r²SCAN+SOC run on stannite CuZn2GaSe4 [I-42m] (remark: The undoped crystal's own electrons and holes change the coefficient by 10 μV/K or more up to 10¹⁸ per cm³ at 900 K, and the second set's often at heavier doping and lower temperature too. Those values hang on the gap, and on giving electrons and holes the same relaxation time. r2SCAN usually makes a gap too narrow. HSE06 gives these bands a gap of 1.73 eV) finished: undoped electrical conductivity over relaxation time at 600 K = 0.00026 ×10¹⁸ per Ω m s, undoped electrical conductivity over relaxation time at 900 K = 0.014 ×10¹⁸ per Ω m s
r²SCAN run on SrCa₂IrO₆ [P2₁/c, #14] finished: electron effective mass along [001] = 4.2 m_0, effective mass of electrons along the crystallographic b axis = 5.0 m_0
r²SCAN+rVV10 shifted to the HSE06 gap run on KGeAs [P6₃mc, #186] finished: n_∞ = 3.05, optical dielectric constant = 9.29, refractive index n (λ = 589 nm) = 3.68, optical birefringence (λ → ∞) = 0.413, birefringence Δn at 589 nm = 1.058, E_onset (direct absorption, α = 1/μm) = 1.23 eV
rev-vdW-DF2 run on A15 trivanadium silicide finished: V/N = 12.8 Å^3/atom [measured: volume 13.24 Å³/atom (diffraction)]
GGA-PBEsol run on Ba₂Y₂AgAuSe₂Te₄ [Amm2, #38] finished: hole conductivity effective mass (directional harmonic mean) = 0.266 m_0, G_H = 25.42 GPa, Hill-averaged Young's modulus = 64.44 GPa, Poisson's ratio (Hill) = 0.268, longitudinal wave speed c_L in a polycrystal = 3.420 km/s
r²SCAN+rVV10 run on AgAsSe(011) surface [Pnma, #62] finished: surface energy σ = 0.42 J m-2
r²SCAN run on Pd₄Zn [Fdd2, #43] finished: V/N = 14.8 Å^3/atom
r²SCAN run on Li4NCl [R-3m] finished: formation energy = -1.01 eV atom⁻¹